Table 1. First ionisation energy of some elements
Element	IE (eV)
hydrogen	13.60
helium	24.59
lithium	5.39
beryllium	9.32
boron	8.30
carbon	11.26